We ran GW (G0W0@PBE) on H2CdO2 in P-3m1 and found that its calculated smallest direct gap is 3.829 eV.
When rutile-type SiO2 is calculated with PBE0@PBE, the calculated smallest direct gap is 8.256 eV. In the lab, SiO2 (P42/mnm) shows an optical gap of 8.75 eV (single crystal, 290 K, optical absorption threshold).
When Janus SnSSe in P3m1 is calculated with GGA-PBE, the calculated smallest direct gap is 1.154 eV.
We ran GGA-PBE on Al6N5P in Cm (under biaxial strain of -2% in the (001) plane) and found that its calculated smallest direct gap is 0.510 eV.